First-principles data

formula  symmetry  theory  r2SCAN volume at 300 K including vibrational effects [Å³ per atom]  experiment
tetragonal BaMgSi  P4/nmm, no. 129  r2SCAN, at 300 K with vibrations  28.82  volume = 27.88 Å³/atom (diffraction)